DFT results

When Cs2CrF6 (space group Fm-3m, cubic) is calculated with r²SCAN+U shifted to the HSE06 gap, the direct absorption onset at α = 10 μm⁻¹ is 5.33 eV, the α_dir(589 nm) is 0.00 per μm and the η_max of an ideal 0.5 μm thick solar cell (direct transitions only) is 0.4 %.

When Cr2Se3 (space group R-3c, rhombohedral) is calculated with r²SCAN, the electron DOS effective mass is 2.7 m_0, the effective density of states in the conduction band at room temperature is 1.1e+20 per cm³, the splitting between the lowest CB and the next like-spin CB is 0.10 eV, the ΔE from CBM to opposite-spin CBM is 0.94 eV, the effective mass of holes is 0.40 m_0 and the effective hole mass for density of states calculations is 0.22 m_0.

When La5Cu2Bi (space group I4/mcm, tetragonal) is calculated with r²SCAN, the occupation n_6s per Bi atom is 1.6, the band center ε_6s − EF of occupied Bi states is -10.95 eV, the occupation n_6p per Bi atom is 3.6 and the band center ε_6p − EF of occupied Bi states is -2.57 eV.

When Mg2Pt3In (space group P-3m1, trigonal) is calculated with r²SCAN, the Fermi-level density of states is 0.37 per eV per atom.

When Na2UI6 (space group R-3) is calculated with r²SCAN+rVV10, the E above hull is 0.0 meV per atom, the E_coh is 3.15 eV/atom, the crystallographic density Dx is 4.87 g/cm³ and the E_form (SOC) is -1.251 eV/atom.

When SrMg8Rh4 (space group I4/mmm, tetragonal) is calculated with r²SCAN, the wavelength at the reflectance minimum is 430 nm and the reflectance at the dip minimum is 46 %.

When CdHgS2 (space group I-42d, tetragonal) (ε_biax = +1.5% in the (100) plane, all other strains zero) is calculated with HSE, the softest optical mode frequency at q = 0 (negative if unstable) is 36.20 cm^-1.

When AgGa3As2Te2 (space group P-4m2, tetragonal) is calculated with r²SCAN, the V/N is 26.5 Å³ per atom.

When BiAlSe2 (space group C2/c, monoclinic) is calculated with r²SCAN+rVV10, the average Bi Bader charge is 0.42 e, the average Al Bader charge is 2.25 e and the average Se Bader charge is -1.34 e.

We ran r²SCAN+rVV10 shifted to the HSE06 gap on ErI3 (space group C2/m, monoclinic) (remark: 4f levels left out) and found that its direct absorption onset at α = 1 μm⁻¹ is 4.04 eV, its calculated E_onset − Eg is 0.44 eV, its direct absorption onset at α = 10 μm⁻¹ is 4.22 eV, its α_dir(589 nm) is 0.00 per μm and its η_max of an ideal 0.5 μm thick solar cell (direct transitions only) is 0.1 %.

When Ca3Te2Se (space group Immm) (at 300 K) is calculated with r²SCAN+rVV10, the upper cut-off frequency enclosing 50% of the integrated spectral thermal conductivity κ(ω) is 49 cm^-1 and the upper cut-off frequency enclosing 90% of the integrated spectral thermal conductivity κ(ω) is 95 cm^-1.

We ran r²SCAN on CdIn2GeN4 (space group Pmn21, orthorhombic) and found that its formation energy is -0.10 eV/atom.

We ran r²SCAN on Na7Y2(P3O10)(P2O7)2 (space group P2/c) and found that its E above hull is 9 meV per atom, its E_coh is 5.36 eV/atom and its crystallographic density Dx is 2.95 g/cm³.

When CsGaCr2O8 (space group P-3m1, trigonal) is calculated with r²SCAN, the occupation n_3d per Cr atom is 3.9, the centre of gravity of the occupied Cr 3d states with respect to the top of the valence band is -3.72 eV, the occupation n_2p per O atom is 4.7 and the centre of gravity of the occupied O 2p states with respect to the top of the valence band is -2.22 eV.

We ran r²SCAN+rVV10 on the (101) Cd2SnSiAs4 surface (space group I-4, tetragonal) (terminated by As over Cd, from the bulk band edges) and found that its surface ionization energy is 5.12 eV.

We ran GGA-PBEsol on Au2NiSn (space group P4/nmm, tetragonal) and found that its bulk elastic modulus is 145 GPa.

When Zr2VFe5B2 (space group P4/mbm, tetragonal) is calculated with r²SCAN, the average Zr Bader charge is 1.52 e, the average V Bader charge is 0.81 e, the average Fe Bader charge is -0.41 e and the average B Bader charge is -0.89 e.

When MgAl2GeN4 (space group I-42m) is calculated with HSE, the ion-clamped dielectric constant is 4.38, the index of refraction is 2.09, the optical birefringence is 0.044, the below-gap reflectance is 0.125 and the electronic polarizability is 11.2 Å³ per formula unit.

We ran r²SCAN on NdPd2Ge2 (space group I4/mmm, tetragonal) and found that its magnitude of the Ge quadrupole coupling constant is 27.9 MHz and its highest NQR transition frequency for Ge is 4.65 MHz.

We ran HSE on TaMnNiRh (space group I-4m2) (on the lattice of TaMnIrRh) (remark: doubtful: it relaxed to a cell whose proportions differ from the given one's by over 8%) and found that its DOS within ~0.4 eV of EF is 0.448 states/eV per atom, its spin polarisation in the vicinity of the Fermi level is 25.07 % and its largest local spin magnetic moment μ_spin is 4.425 Bohr magnetons.

When a vanadium dopant on a gallium site in InGa7N8 (space group Cm, monoclinic) (Wyckoff 4b, (x, y, z) = (0.25, 0.25, 0.5)) is calculated with r²SCAN with HSE06 band edges (remark: further charges may be stable), the ZPL position for electron capture by a center of charge +2 is 1.38 eV, the lattice reorganization energy λ (e⁻ capture, initial q = +2) is 0.52 eV, the average phonon energy ⟨ħω⟩ for electron trapping at a defect of charge +2 is 85 meV, the lower-bound Huang-Rhys factor for capture of an electron by the defect with charge +2 is 6.1, the classical NMP barrier (e⁻ capture, initial charge state +2) is 0.36 eV and the emission maximum assuming radiative electron capture by a center of charge +2 is 0.86 eV.

When Pt6Cu3Al (space group P21/m, monoclinic) is calculated with r²SCAN, the calculated Eg^SOC is 0.00 eV.

When La4GaGe2 (space group I-42d, tetragonal) is calculated with r²SCAN, the shear modulus is 19.6 GPa, the modulus of elasticity is 51.9 GPa, the transverse contraction ratio is 0.33, the crystallographic density Dx is 6.18 g/cm³, the bulk modulus B is 49.7 GPa and the universal elastic anisotropy (AU) is 0.99.

When Ti6CN2 (space group P42/mnm) is calculated with r²SCAN, the interband part of Im ε(ω) at a photon energy of 0.5 eV is 30, the interband part of Im ε(ω) at a photon energy of 0.75 eV is 24, the interband part of Im ε(ω) at a photon energy of 1 eV is 23, the interband part of Im ε(ω) at a photon energy of 1.25 eV is 21, the interband part of Im ε(ω) at a photon energy of 1.5 eV is 19 and the interband part of Im ε(ω) at a photon energy of 2 eV is 16.

When La2C2F (space group C2/c, monoclinic) is calculated with r²SCAN, the wavelength at the reflectance minimum is 660 nm and the reflectance at the dip minimum is 40 %.

When RbDyO2 (space group R-3m) is calculated with r²SCAN, the V/N is 17.1 Å³ per atom. As measured, RbDyO2 (R-3m) has a volume of 16.96 Å³/atom (diffraction).

We ran r²SCAN on Ca2Ga3Al5 (space group Ibam, orthorhombic) and found that its ε1 at 633 nm is 8.6 and its absorptive part ε2 of the complex permittivity for 633 nm light is 32.

We ran r²SCAN on CsC (space group Pnma, orthorhombic) and found that its formation energy is 0.12 eV/atom.

We ran r²SCAN+rVV10 on BaSnTe2 (space group P21/c) and found that its Sn–Te nearest-neighbor distance is 2.89 Å and its Ba–Te nearest-neighbor distance is 3.43 Å.

When the Be–SiGe (110) interface is calculated with r²SCAN, the interfacial energy is 1.62 J/m^2.

When Ti2GaC (space group R3m, rhombohedral) is calculated with SevenNet-l3i5 (machine-learned potential), the V/N is 13.7 Å³ per atom.

When AuLaO2 (space group R-3m, rhombohedral) is calculated with WC (remark: without LO-TO splitting), the highest-frequency Γ mode without LO–TO splitting is 630 cm^-1.